{"formula": "LiAlWO5", "sg": "Cc, No. 9", "xc": "DFT-r2SCAN", "atomic volume [Å^3/atom]": 12}
{"formula": "HfZrTi4N6", "sg": "C2, No. 5", "xc": "DFT-PBEsol", "atomic volume [Å^3/atom]": 10}
{"formula": "InAuCuSn", "sg": "P3m1, No. 156", "xc": "DFT-r2SCAN", "atomic volume [Å^3/atom]": 20}
{"formula": "NaInSe2", "sg": "R-3m, No. 166", "case": "2 GPa", "xc": "DFT (LDA)", "atomic volume [Å^3/atom]": 22, "observed": "NaInSe2 (R-3m) at ambient pressure: volume 23.79 Å³/atom (diffraction)"}